First-principles data

Task: estimate the r2SCAN+rVV10 result for Rb2HgBe2Br6 in P-1.
Answer: average volume per atom 32.2 A^3/atom

Q: What does DFT-r2SCAN give for Ti6ZnAl3 in P21/m?
A: The average volume per atom is 16.3 A^3/atom.

As measured, CaC2 (P-1) has a volume of 16.32 Å³/atom (diffraction).
Q: What does MACE-MPA-0 (a learned potential that was trained on PBE), at its own relaxed structure and not DFT's give for CaC2 in I4/mmm?
A: The average volume per atom is 16.4 A^3/atom.

Q: What does r2SCANh give for Li3Mg3AlP4 in F-43m?
A: The average volume per atom is 18.9 A^3/atom.

Task: estimate the PET-OMat-S (machine-learned potential) result for Zr4SiSn in I422.
Answer: average volume per atom 21.3 A^3/atom

Q: What does DFT-PBEsol give for quaternary Heusler TiFeCoSn?
A: The average volume per atom is 13.4 A^3/atom.

In experiments on TaS2 (Fmm2), the volume is 35.06 Å³/atom (diffraction).
Task: estimate the r2SCAN+D3(BJ) result for 4Hb-TaS2 in P63/mmc.
Answer: average volume per atom 19.1 A^3/atom

Q: What does r2SCAN+U give for Mg4MnO5 in C2/m?
A: The average volume per atom is 9.7 A^3/atom.